- Y3Au2Zn (P4/mmm): DFT-r2SCAN plasma frequency 4.39 eV, rms Fermi velocity 5.45 ×10⁵ m/s, resistivity times mean free path 14.4 ×10⁻¹⁶ Ω m², lowest plasma frequency 4.13 eV, highest plasma frequency 4.51 eV, resistivity times mean free path along best axis 13.6 ×10⁻¹⁶ Ω m²
- a-O66.67Si33.33, oxygen-site bromine, mean across sites: DFT-HSE06 (remark: this method missed its lab check; a learned potential made the glass; HSE06 spreads holes too much in silica; only 2 of 6 sites gave a value) vertical level above valence band (charge -1 to 0) 2.66 eV, vertical level below conduction band (charge -1 to 0) 4.80 eV
- ReSi on diamond(110): r2SCAN with HSE06 band edges (remark: this method failed its lab check) electron barrier 4.44 eV, hole barrier 0.86 eV
- KVWO6 (Cc): DFT-r2SCAN volume 14.9 Å³/atom
- ErMoO4F (P2_1/c), fluorine-site sulfur: r2SCAN with HSE06 band edges (remark: further charges may be stable; 4f levels left out) transition level above valence band (+3/+1) 2.35 eV, transition level below conduction band (+3/+1) 2.89 eV
- LaRh6GeSi3 (P-6m2): DFT-r2SCAN plasma frequency 3.29 eV, rms Fermi velocity 4.39 ×10⁵ m/s, resistivity times mean free path 21.2 ×10⁻¹⁶ Ω m², lowest plasma frequency 2.99 eV, highest plasma frequency 3.82 eV, resistivity times mean free path along best axis 16.4 ×10⁻¹⁶ Ω m²
- CuAl (I4_1/amd): DFT-r2SCAN volume 13.2 Å³/atom; vs experiment: CuAl (C2/m): volume 14.03 Å³/atom (diffraction)
- Li2RhH4 (I4/mmm): DFT-r2SCAN nearest neighbours (Rh–H) 1.66 Å, nearest neighbours (Li–H) 1.91 Å
- BaMg2ZnSi (I4mm): DFT-r2SCAN states at the Fermi level per eV per atom of its element (Ba 5d) 0.59, states at the Fermi level per eV per atom of its element (Zn 3d) 0.005, states at the Fermi level per eV per atom of its element (Si 3p) 0.31
- HfAlC2 (P4/mmm), +1.2% [001] uniaxial strain: DFT-HSE06 lowest optical phonon at the zone centre (negative if imaginary) 187.9 cm⁻¹
- AgRuO3 (R-3c): DFT-r2SCAN electrons per atom (filled shells, Ag 4d) 9.8, band centre from the valence band top (filled shells, Ag 4d) -2.35 eV, electrons per atom (filled shells, Ru 4d) 5.6, band centre from the valence band top (filled shells, Ru 4d) -4.43 eV, electrons per atom (filled shells, O 2p) 4.8, band centre from the valence band top (filled shells, O 2p) -4.13 eV
- Sr2Os2O7 (Fd-3m), double counting: following, bands: r2scan, kelvin: 600: r2SCAN+DMFT at 600 K magnetic ions' share of the states at the poorer edge of the gap by DMFT, taken as 0 if there is no gap or a wide band sets it 0.00 %
- Np2H2SeS (P-3m1): DFT-r2SCAN energy above hull 0.0 meV/atom, cohesive energy 4.67 eV/atom, density 9.38 g/cm³, formation energy with spin-orbit coupling -1.466 eV/atom
- Bi3GaS6 (Cmc2_1), bismuth-site promethium, site multiplicity 8, Wyckoff letter b, coordinates 0.19, 0.4, 0.07: r2SCAN+rVV10 with HSE06 band edges (remark: further charges may be stable; Its formation energy is below zero at every Fermi level, so either the crystal takes up this defect in bulk, or a competing phase that would limit it isn't listed) emission width at 300 K (electron capture at charge +3) 0.37 eV
- Ba4GeS5 (I4): PET-MAD-S 1.6 (machine-learned potential) lowest optical phonon at the zone centre (negative if imaginary) -68.88 cm⁻¹
- PmAsO4 (I4_1/amd): DFT-r2SCAN electrons per atom (filled shells, Pm 5d) 1.1, band centre from the valence band top (filled shells, Pm 5d) -2.59 eV, electrons per atom (filled shells, As 4s) 0.6, band centre from the valence band top (filled shells, As 4s) -7.74 eV, electrons per atom (filled shells, As 4p) 1.2, band centre from the valence band top (filled shells, As 4p) -4.24 eV
- Ba3Ga(BO3)3 (R-3), temperature: 300 K: DFT-r2SCAN cubic forces at classical thermal displacements percent of harmonic 14, four phonon percent of heat carrying phonons scattering 4, tunnelling percent of conductivity 11
- Rh8Pt3 (C2/m): DFT-r2SCAN absorption of a small sphere in water (400 to 700 nm) 6.8 μm²/μm³, absorption of a small sphere in water (700 to 1350 nm) 1.5 μm²/μm³
- BaSrCa2As2O (I4mm): DFT-PBEsol formation energy -1.77 eV/atom
- Pb3Si2C3 (Fmm2): DFT-HSE06 density of states within about 0.2 eV of the Fermi level 0.471 states/eV per atom
- Y6BS5 (C2/m): r2SCAN+SOC density of states within about 0.4 eV of the Fermi level 0.327 states/eV per atom
- wurtzite GaN: an optimally tuned hybrid (PBE-based, with a spin-orbit correction) calculated excess of the least direct gap over the band gap, by the optimally tuned hybrid 0.00 eV
- BaRh2In2 (C2/m): DFT-r2SCAN field gradient Vzz (In) -8.81 ×10²¹ V/m², field gradient's asymmetry (In) 0.13, quadrupole coupling size (In) 164 MHz, highest NQR line (In) 27.4 MHz
- C8H20I4N2Pb (P2_1/c): DFT-HSE06 calculated least direct gap 2.71 eV, calculated band gap with spin-orbit coupling 1.77 eV, calculated least direct gap with spin-orbit coupling 1.77 eV
- BeCd3Se4 (I-42m): DFT (LDA) calculated smallest direct gap 0.863 eV
- Ca8Rh3Ag2 (Cmmm): DFT-r2SCAN plasma frequency 2.12 eV, rms Fermi velocity 3.70 ×10⁵ m/s, resistivity times mean free path 42.9 ×10⁻¹⁶ Ω m², lowest plasma frequency 1.97 eV, highest plasma frequency 2.32 eV, resistivity times mean free path along best axis 36.9 ×10⁻¹⁶ Ω m²
- Sc2Rh5CuSi2 (P4/mbm): DFT-r2SCAN interband ε2 (0.5 eV) 60, interband ε2 (0.75 eV) 39, interband ε2 (1 eV) 29, interband ε2 (1.25 eV) 31, interband ε2 (1.5 eV) 33, interband ε2 (2 eV) 24
- ZnMnCr4Te8 (F-43m): r2SCAN+rVV10 sizes of spin moments (with spin-orbit coupling, Mn) 4.24 μB, sizes of spin moments (with spin-orbit coupling, Cr) 3.21 μB, net spin moment (with spin-orbit coupling) 17.03 μB per formula unit
- HgCd3Cl8 (R-3m), cadmium-site manganese: r2SCAN+rVV10 with HSE06 band edges unpaired electrons (charge +2) 3, unpaired electrons (charge +1) 4, unpaired electrons (charge 0) 5, unpaired electrons (charge -2) 5
- Cs3Mg2Br7 (I4/mmm): r2SCAN+rVV10 calculated least direct gap 4.30 eV
- In2BP3O12 (P6_3/m): r2SCAN shifted to the HSE06 gap refractive index at long wavelengths 1.62, electronic permittivity 2.64, refractive index at 589 nm 1.64, birefringence at long wavelengths 0.000, birefringence at 589 nm 0.000, Abbe number 70
- a-GeO2-TiO2 (46 mol% TiO2, balance GeO2): r2SCAN+rVV10 (remark: a learned potential made the glass) density 3.833 g/cm³, Young's modulus 71.441 GPa, mean coordination of the cations 4.645, mean bond length 1.829 Å, formation energy -2.416 eV/atom